DFT results

Task: estimate the r²SCAN result for BaSrInNbO6 (F-43m).
Answer: modulus of rigidity (G) 82.4 GPa, E-modulus 211 GPa, lateral contraction ratio ν 0.28, calculated density 6.27 g cm⁻³, bulk modulus 159 GPa and elastic anisotropy (universal index) 0.07

Task: estimate the r²SCAN result for Mg2TiRh5B2 (magnesium titanium rhodium boride) (P4/mbm).
Answer: modulus of rigidity (G) 95.4 GPa, E-modulus 247 GPa, lateral contraction ratio ν 0.29, calculated density 8.12 g cm⁻³, bulk modulus 200 GPa and elastic anisotropy (universal index) 0.16

Task: estimate the r2SCAN+U result for ilmenite-type CuVO3 (R-3).
Answer: modulus of rigidity (G) 37 GPa and E-modulus 104 GPa

Task: estimate the r2SCAN+rVV10 result for InSe (indium selenide) (R-3).
Answer: modulus of rigidity (G) 10 GPa and E-modulus 26 GPa

Q: What does r²SCAN give for intermetallic ZrTa2 (P6_3/mmc)?
A: The modulus of rigidity (G) is 28.9 GPa, the E-modulus is 81.7 GPa, the lateral contraction ratio ν is 0.41, the calculated density is 12.5 g cm⁻³, the bulk modulus is 158 GPa and the elastic anisotropy (universal index) is 0.32.

Q: What does r²SCAN give for GdRuGe (Pnma)?
A: The modulus of rigidity (G) is 52.5 GPa, the E-modulus is 138 GPa, the lateral contraction ratio ν is 0.32, the calculated density is 9.67 g cm⁻³, the bulk modulus is 126 GPa and the elastic anisotropy (universal index) is 0.28.

Task: estimate the r2SCAN+rVV10 result for Ge2S3F (R3).
Answer: modulus of rigidity (G) 12 GPa and E-modulus 32 GPa

Q: What does r²SCAN give for ZnSnF4 (zinc tin fluoride) (P1)?
A: The modulus of rigidity (G) is 15.8 GPa, the E-modulus is 39.3 GPa, the lateral contraction ratio ν is 0.24, the calculated density is 4.94 g cm⁻³, the bulk modulus is 24.7 GPa and the elastic anisotropy (universal index) is 2.5.

Q: What does r²SCAN give for intermetallic Mg16PtAl12 (Cm)?
A: The modulus of rigidity (G) is 27.9 GPa, the E-modulus is 72.0 GPa, the lateral contraction ratio ν is 0.29, the calculated density is 2.69 g cm⁻³, the bulk modulus is 56.7 GPa and the elastic anisotropy (universal index) is 0.26.

Q: What does r²SCAN give for Ag2BaBS4 (I-42m)?
A: The modulus of rigidity (G) is 25.3 GPa, the E-modulus is 66.9 GPa, the lateral contraction ratio ν is 0.32, the calculated density is 4.96 g cm⁻³ and the bulk modulus is 60.8 GPa.

Q: What does r²SCAN give for BaRuO4 (barium ruthenium oxide) (P2_1/c)?
A: The modulus of rigidity (G) is 18.4 GPa, the E-modulus is 49.0 GPa, the lateral contraction ratio ν is 0.33, the calculated density is 4.85 g cm⁻³, the bulk modulus is 48.5 GPa and the elastic anisotropy (universal index) is 1.8.

Q: What does r²SCAN give for FeCoAlSi (iron cobalt aluminum silicide) (Pmmm)?
A: The modulus of rigidity (G) is 157 GPa, the E-modulus is 384 GPa, the lateral contraction ratio ν is 0.22, the calculated density is 6.61 g cm⁻³, the bulk modulus is 229 GPa and the elastic anisotropy (universal index) is 0.04.

As measured, NbLiO3 (R3c) has a shear modulus of 68 GPa and a Young's modulus of 170 GPa.
Q: What does r²SCAN give for ilmenite-type NbLiO3?
A: The modulus of rigidity (G) is 41 GPa and the E-modulus is 106 GPa.

Q: What does r²SCAN give for kappa-phase Mo4Zr9B?
A: The modulus of rigidity (G) is 48 GPa and the E-modulus is 128 GPa.

Task: estimate the r²SCAN result for La3Ga3Ir2O12 (lanthanum gallium iridium oxide) (Ia-3d).
Answer: modulus of rigidity (G) 49 GPa and E-modulus 135 GPa

Q: What does r²SCAN give for Mg2YGeN (P4/mmm)?
A: The modulus of rigidity (G) is 79.3 GPa, the E-modulus is 187 GPa, the lateral contraction ratio ν is 0.18, the calculated density is 4.35 g cm⁻³, the bulk modulus is 95.9 GPa and the elastic anisotropy (universal index) is 0.16.

As measured, CaN2 (I4/mmm) has a bulk modulus of 89 GPa (298 K, synchrotron powder XRD in a diamond-anvil cell).
Q: What does r²SCAN give for CaN2 (calcium nitride) (I4/mmm)?
A: The modulus of rigidity (G) is 33.2 GPa, the E-modulus is 88.4 GPa, the lateral contraction ratio ν is 0.33, the calculated density is 2.92 g cm⁻³, the bulk modulus is 82.5 GPa and the elastic anisotropy (universal index) is 10.

Q: What does r2SCAN+U give for BiCo8O16P3F4 (P1)?
A: The modulus of rigidity (G) is 36 GPa and the E-modulus is 99 GPa.

Q: What does r2SCAN+rVV10 give for CuNiS2 (copper nickel sulfide) (P3m1)?
A: The modulus of rigidity (G) is 23 GPa and the E-modulus is 64 GPa.

Q: What does r2SCAN+rVV10 give for ordered W0.5Mo0.5S2 (P-3m1)?
A: The modulus of rigidity (G) is 41.4 GPa, the E-modulus is 101 GPa, the lateral contraction ratio ν is 0.22, the calculated density is 6.24 g cm⁻³, the bulk modulus is 40.9 GPa and the elastic anisotropy (universal index) is 5.9.

Task: estimate the r²SCAN result for intermetallic Ca5Zn2 (C2/c).
Answer: modulus of rigidity (G) 9.8 GPa, E-modulus 26.0 GPa, lateral contraction ratio ν 0.32, calculated density 2.36 g cm⁻³, bulk modulus 24.4 GPa and elastic anisotropy (universal index) 0.56

Q: What does r²SCAN give for Sr2CaGe2 (P4/mbm)?
A: The modulus of rigidity (G) is 26.1 GPa, the E-modulus is 63.5 GPa, the lateral contraction ratio ν is 0.22, the calculated density is 3.94 g cm⁻³, the bulk modulus is 37.5 GPa and the elastic anisotropy (universal index) is 0.68.

Q: What does r²SCAN give for intermetallic Nb14WMn (P4/mmm)?
A: The modulus of rigidity (G) is 40.4 GPa, the E-modulus is 112 GPa, the lateral contraction ratio ν is 0.39, the calculated density is 9.06 g cm⁻³, the bulk modulus is 168 GPa and the elastic anisotropy (universal index) is 0.81.

Task: estimate the r²SCAN result for CuLaCaSeS2 (Cmcm).
Answer: modulus of rigidity (G) 21.2 GPa, E-modulus 55.4 GPa, lateral contraction ratio ν 0.31, calculated density 4.46 g cm⁻³, bulk modulus 47.2 GPa and elastic anisotropy (universal index) 2.9

Task: estimate the r²SCAN result for Y6AsP2Se3 (C2/m).
Answer: modulus of rigidity (G) 55.3 GPa, E-modulus 136 GPa, lateral contraction ratio ν 0.23, calculated density 5.28 g cm⁻³, bulk modulus 83.5 GPa and elastic anisotropy (universal index) 0.67

Q: What does r²SCAN give for Li7Mn4As6 (Pmm2)?
A: The modulus of rigidity (G) is 23 GPa and the E-modulus is 59 GPa.

Q: What does r2SCAN+rVV10 give for Sr8As5Te (I-4)?
A: The modulus of rigidity (G) is 24 GPa and the E-modulus is 60 GPa.

Q: What does r²SCAN give for AgAsTeO6 (P-31c)?
A: The modulus of rigidity (G) is 33 GPa and the E-modulus is 88 GPa.

Q: What does r²SCAN give for Fe5B3 (iron boride) (I4/mcm)?
A: The modulus of rigidity (G) is 150 GPa and the E-modulus is 369 GPa.

Task: estimate the r²SCAN result for Ba2ZnMoO6 (barium zinc molybdenum oxide) (R-3m).
Answer: modulus of rigidity (G) 56 GPa and E-modulus 145 GPa

Task: estimate the r²SCAN result for ordered BeTe0.6Se0.4 (I-4m2).
Answer: modulus of rigidity (G) 47 GPa and E-modulus 114 GPa

Q: What does r2SCAN+U give for MnLaGeO5 (P-1)?
A: The modulus of rigidity (G) is 55.5 GPa, the E-modulus is 145 GPa, the lateral contraction ratio ν is 0.31, the calculated density is 5.64 g cm⁻³, the bulk modulus is 122 GPa and the elastic anisotropy (universal index) is 0.56.